Computed values

When the yttrium gold telluride YAuTe2 (R3m) is calculated with r²SCAN + SOC, the valence-band spin-splitting energy is 130 meV, the CB spin splitting is 29 meV and the conduction band spin splitting parameter αc is 0.51 eV Å. We ran r²SCAN+U on cubic Sr2NiWO6 and found that its TN is 41 K, its mean-field ordering temperature is 56 K, its θCW is -61 K, its magnon bandwidth W is 15 meV and its spin-wave velocity vsw (maximum) is 10 km s⁻¹. Experiment gives Sr2NiWO6 (I4/m) a Néel temperature of 54 K (bulk material) and a Curie-Weiss temperature of -92.8 K (fitted from 200 to 300 K, from the magnetic susceptibility, on a polycrystal). When the copper arsenide CuAs2 (P21/c) is calculated with r²SCAN shifted to the HSE06 gap, the 589 nm refractive index for polarization 42° off the c-axis is 4.69, the n (λ = 589 nm, E at 20° to a) is 5.09 and the refractive index at 589 nm for light polarized along b is 5.55. When BaPdSi2 (Pmmn) is calculated with DFT (r2SCAN), the CIE 1976 lightness is 71, the a* (CIELAB colour) is 1, the CIELAB b* is 1 and the chroma C* is 1. We ran DFT (r2SCAN) on the iron gallium silicide Fe6GaSi (P4/mmm) and found that its net magnetization is 1.80 T and its P(EF) is -37 %. We ran DFT (r2SCAN) on Na4ZnP6O18·6H2O (P-1) and found that its incompressibility is 32 GPa. When intermetallic GdMgGa (P-62m) is calculated with DFT (r2SCAN) (remark: metallic, and in good metals electrons carry most of the heat), the ratio of bulk to shear moduli (K/G) is 1.27, the longitudinal acoustic velocity is 4.58 km s⁻¹, the shear-wave speed cs is 2.84 km s⁻¹, the average acoustic velocity is 3.13 km s⁻¹, the θ_Debye is 328 K and the minimum lattice thermal conductivity is 0.71 W m-1 K-1. When TlPaI6 (C2/m) is calculated with r²SCAN+rVV10, the Bader partial charge averaged over Tl sites is 0.63 e, the Bader partial charge averaged over Pa sites is 2.13 e and the Bader partial charge averaged over I sites is -0.46 e. When intermetallic Eu2NiPdGa4 (Amm2) is calculated with DFT (r2SCAN), the plasma frequency ωp is 3.62 eV, the Fermi velocity vF (rms) is 3.92 ×10⁵ m/s, the λ × ρ0 is 16.3 ×10⁻¹⁶ Ω m², the ωp,min is 3.26 eV, the ωp,max is 4.16 eV and the electrical resistivity times electron mean free path (ρ·λ) for transport along the best axis is 12.3 ×10⁻¹⁶ Ω m². When the sodium cerium bromide Na3CeBr6 (C2) is calculated with r²SCAN+U, the net magnetization is 0.036 T. When half-Heusler NbIrGe is calculated with DFT (r2SCAN), the shear modulus G is 84.0 GPa, the Young's modulus E is 222 GPa, the lateral contraction ratio ν is 0.32, the D_calc is 11.1 g cm⁻³, the bulk modulus −V(∂P/∂V) is 206 GPa and the universal anisotropy factor AU is 0.28. When a (001)-oriented surface of strontium zirconium oxide SrZrO3 (C2/c) (11.1 Å slab) is calculated with HSE12, the surface ionization energy is 6.5 eV. We ran DFT (r2SCAN) on the gold iridium selenide AuIrSe2 (R-3m) and found that its mean atomic volume is 22 Å3/atom. When an IrO2 (110) contact to 1L WS2 is calculated with r²SCAN+rVV10 with HSE06 band edges (remark: this method failed a lab check: a barrier's change between two contacts, against spectra), the barrier height ΦBn is 1.52 eV and the barrier height ΦBp is 0.548 eV. We ran DFT (r2SCAN) on the yttrium zirconium oxide Y2Zr4O11 (C2/m) and found that its calculated band gap Eg is 4.0 eV. We ran r²SCAN+U on the barium cobalt plutonium oxide BaCoPuO5 (C2/c) and found that its Co-projected spin moment magnitude from a calculation with spin-orbit coupling is 2.44 μ_B, its Pu-projected spin moment magnitude from a calculation with spin-orbit coupling is 1.97 μ_B and its total spin moment M_spin with spin–orbit coupling (SOC) is 4.87 μB per formula unit. We ran r²SCAN+U+rVV10 on the thallium nickel bromide TlNiBr3 (Pnma) and found that its net spin moment is 0.0 μ_B/atom. When Al on Zr's site next to Sr on Hf's site in HfZrO4 (Pc) (an ordered alloy) is calculated with hybrid DFT (HSE06) (remark: the host may rearrange around Al_Zr–Sr_Hf(0)), the net magnetic moment of the defect with charge 0 is 1 μ_B. We ran r²SCAN+U on the gallium zirconium molybdenum oxide GaZrMoO6 (P42nm) and found that its TN is 14 K, its mean-field ordering temperature is 24 K, its θCW is -28 K, its magnon bandwidth W is 15 meV, its spin-wave velocity vsw (maximum) is 9.3 km s⁻¹ and its smallest spin wave velocity is 3.8 km s⁻¹. We ran DFT (r2SCAN) on C(i) in amorphous lanthanum-aluminum-oxygen (20 at.% La, 20 at.% Al and 60 at.% O) (averaged over sites, EF = E_VBM, μC = E(graphite) per atom) (remark: the same calculation in HSE06 failed its lab check; a learned potential made the glass) and found that its defect formation energy E_f in the +4 charge state is -4.61 eV, its defect formation energy E_f in the +3 charge state is -2.21 eV, its defect formation energy E_f in the +2 charge state is -1.18 eV, its defect formation energy E_f in the +1 charge state is 1.53 eV, its defect formation energy E_f in the 0 charge state is 4.37 eV and its defect formation energy E_f in the -1 charge state is 7.01 eV. We ran TM on In3BN2P2 (P3m1) and found that its density of states within about 0.2 eV of the Fermi energy is 0.107 states/eV per atom. When the strontium hafnium arsenide SrHf3As4 (P63/mmc) is calculated with DFT (r2SCAN), the imaginary part of the dielectric constant due to interband transitions at 3 eV is 9.8 and the imaginary part of the dielectric constant due to interband transitions at 5 eV is 9.9. When neutral V(Cd) in Cd2TeSe (P3m1) (Wyckoff position 1b at (1/3, 2/3, 0.47), in the Cd-rich limit) is calculated with r²SCAN+rVV10, the ΔEf without atomic relaxation is 3.19 eV and the change in net magnetic moment is 0.0 μ_B. We ran r²SCAN+U on the zinc scandium vanadium oxide ZnSc2VO6 (P1) and found that its VBM offset between the two spin channels is 1.42 eV and its onset of opposite-spin states above the bottom of the conduction band is 0.69 eV.